Task: estimate the r2SCAN result for an isolated Cu solute atom in Pt$_{2}$Sn$_{3}$ (#194) (remark: it replaces Pt).
Answer: E$_{sol}$ at the solubility limit 0.22 eV and ΔV -2.5 Å³ per solute atom

Q: What does r2SCAN give for Y$_{2}$CSe (#166)?
A: The average Y vibrational frequency ω$_{av}$ is 159 cm-1, the average C vibrational frequency ω$_{av}$ is 379 cm-1 and the average Se vibrational frequency ω$_{av}$ is 152 cm-1.

Q: What does G₀W₀@r²SCAN, before the exciton give for alpha-CF$_{4}$ (#15)?
A: The one-shot GW bandgap before subtracting the exciton binding energy is 15.44 eV.

Q: What does r²SCAN+rVV10 give for Au$_{2}$BiSb (#166)?
A: The mean net atomic charge of Au from Bader analysis is -0.60 e, the mean net atomic charge of Bi from Bader analysis is 0.64 e and the mean net atomic charge of Sb from Bader analysis is 0.56 e.

Task: estimate the r2SCAN result for SrRuO3 (Pnma).
Answer: maximum local moment m$_{max}$ 1.13 Bohr magnetons, μ_0M_s 0.38 T, magnitude of the spin polarisation of the Fermi-level density of states 100 % and ferromagnetic stabilization energy relative to the lowest competing magnetic order 81 meV per magnetic atom
In experiments on it, the ordered moment is 1.4 μB (for Ru, neutron powder diffraction) and the saturation magnetisation is 0.25 T (orthorhombic, 0 K).

Q: What does r2SCAN give for BaPd6Al12 (R-3m)?
A: The C$_{abs}$/V of a small sphere in water (400–700 nm) is 13 μm²/μm³ and the C$_{abs}$/V of a small sphere in water (700–1350 nm) is 3.9 μm²/μm³.

Task: estimate the the Bethe-Salpeter equation (on r²SCAN's bands) result for hexachlorobenzene (C$_{6}$Cl$_{6}$).
Answer: BSE binding energy of the lowest singlet exciton 1.627 eV, splitting between the lowest singlet and the lowest bright exciton 938 meV, splitting between the lowest singlet and the first non-dark singlet 938 meV, total oscillator strength f$_{tot}$ of the first bright exciton 0.25 per nm³, first bright exciton's oscillator strength in its most strongly absorbed polarisation 0.7 per nm³ and energy of the lowest singlet exciton relative to the lowest triplet 706.8 meV

Task: estimate the HSE06 result for LaIrCuZn (R3m).
Answer: frequency of the lowest Γ-point optical mode (negative values denote imaginary frequencies) 70.41 cm-1

Task: estimate the r2SCAN result for Y$_{2}$CoNiGa$_{4}$ (#38).
Answer: principal component of the electric field gradient at the cobalt site 2.62 ×10²¹ V/m², quadrupole asymmetry parameter for cobalt 0.07, Co NQCC (absolute value) 26.6 MHz, maximum cobalt nuclear quadrupole resonance (NQR) frequency 5.69 MHz, principal component of the electric field gradient at the nickel site 3.07 ×10²¹ V/m² and quadrupole asymmetry parameter for nickel 0.34

Task: estimate the r2SCAN result for IrO2 (P42/mnm).
Answer: D(E) averaged from about 0.4 eV below to about 0.4 eV above E$_{F}$ 0.466 states/eV per atom

Q: What does r2SCAN give for La$_{2}$MgGaN (#123)?
A: The product of resistivity and electron mean free path along the least favourable axis is 46.2 ×10⁻¹⁶ Ω m².

Q: What does r2SCAN give for SrNiIO6 (C2, No. 5)?
A: The abs(m$_{spin}$) on Ni (SOC) is 0.86 Bohr magnetons and the net spin magnetic moment including spin–orbit interaction is 1.00 μB per formula unit.

Q: What does HSE06 give for the (001) surface of SrVO$_{3}$ (#11) (top layer O, then Sr, from the bulk band edges)?
A: The valence band maximum below the vacuum level is 4.69 eV.

Task: estimate the PBEsol result for Zr$_{8}$Fe$_{3}$Ge (#89).
Answer: formation energy per atom -0.28 eV atom⁻¹

Task: estimate the r2SCAN result for Zr$_{2}$FeRh (#123).
Answer: net spin moment 0.00 μB per atom

Q: What does r²SCAN+rVV10 give for hexagonal ZnS(10-10) [4H polytype] with a Mo$_{2}$N(100) overlayer (remark: this method failed a lab check: work of separation)?
A: The work of separation (WoS) is 1.17 J/m^2.

Q: What does r2SCAN give for ZnInF$_{5}$ (#15)?
A: The n(F 2p) per atom summed over filled states is 5.7 and the barycentre of the filled part of the F 2p band referenced to the valence band edge E$_{v}$ is -2.49 eV.

Q: What does r2SCAN give for Sc3Cu2In (P4/mmm) (remark: metallic, and in good metals electrons carry most of the heat)?
A: The Pugh ratio (K/G) is 2.09, the longitudinal sound velocity v$_{L}$ is 5.07 km/s, the v$_{t}$ is 2.74 km/s, the average speed of sound is 3.06 km/s, the Debye temperature is 342 K and the minimum lattice thermal conductivity κ$_{min}$ is 0.83 W m-1 K-1.

Task: estimate the r2SCAN result for Tl$_{2}$TcF$_{6}$ (#164).
Answer: formation energy per atom -2.33 eV atom⁻¹

Q: What does PBEsol give for Sr$_{2}$Fe$_{2}$CP$_{2}$ (#12)?
A: The D(E) averaged from about 0.2 eV below to about 0.2 eV above E$_{F}$ is 0.568 states/eV per atom.

Q: What does r²SCAN + SOC give for KFe(CO)3(CN)3 (R-3)?
A: The spin-splitting energy ΔE (VB) is 0.00 meV, the k-linear spin-splitting coefficient of the valence band is 0.00 eV Å, the CB spin splitting is 0.00 meV and the conduction band spin splitting parameter α$_{c}$ is 0.00 eV Å.

Q: What does r2SCAN give for CsGeH$_{3}$ (#160)?
A: The frequency of the lowest Γ-point optical mode (negative values denote imaginary frequencies) is 46.06 cm-1.

Task: estimate the r²SCAN+rVV10 result for KCr$_{5}$Te$_{6}$Se$_{2}$ (#12).
Answer: DOS at E$_{F}$ with SOC 0.21 per eV per atom

Q: What does r2SCAN give for Mn3Ga2Al2 (C2/m)?
A: The product of resistivity and electron mean free path along the least favourable axis is 29.2 ×10⁻¹⁶ Ω m².

Q: What does HSE06 give for Na$_{3}$ReF$_{8}$ (#139)?
A: The calculated energy band gap is 3.91 eV.

Task: estimate the vdW-DF3-opt2 result for PtPdAgSb (#216).
Answer: formation energy per atom -0.19 eV atom⁻¹

Task: estimate the HSE06 result for a tin antisite on the sulfur site in olivine-type Mg$_{2}$SnS$_{4}$ (8d: 0.17, 0.5, 0.24).
Answer: (+/0) charge transition level above the VBM 2.08 eV and donor ionization energy (+/0) 1.16 eV

Q: What does r²SCAN+rVV10 give for KTlReCl$_{6}$ (#163)?
A: The electron density-of-states effective mass is 16 mₑ, the CB effective density of states at 300 K is 1.6e+21 per cm³, the spacing of the two lowest conduction bands in the spin channel of the CBM is 0.00 eV, the hole effective mass m$_{h}$* is 5.4 mₑ, the density-of-states mass m$_{d}$* for holes is 6.2 mₑ and the hole effective density of states (Nv) at 300 K is 3.9e+20 per cm³.

Q: What does HSE06 give for FrTlBr$_{2}$ (#166)?
A: The calculated energy band gap is 3.85 eV.

Q: What does PBEsol give for the (11-20) surface of CsRbZn$_{2}$P$_{2}$ (#164) (6.1 Å thick film)?
A: The surface energy σ is 0.46 J/m^2.

Q: What does r2SCAN give for NbAuGa (#11)?
A: The bulk elastic modulus is 149 GPa.

Task: estimate the r2SCAN result for SmPtGe (#62).
Answer: lowest Grüneisen coefficient of Brillouin-zone-centre vibrations with frequencies exceeding 50 cm⁻¹ 0.77, Gruneisen parameter of the highest-frequency Gamma-point phonon 1.55, slope of wavenumber versus pressure for the highest mode at the Brillouin zone centre 2.81 cm⁻¹ per GPa, highest Γ-point phonon frequency without LO–TO splitting 220 cm-1, pressure slope dν/dP of the highest-wavenumber Raman band 2.81 cm⁻¹ per GPa and bulk modulus from hydrostatic compression 121 GPa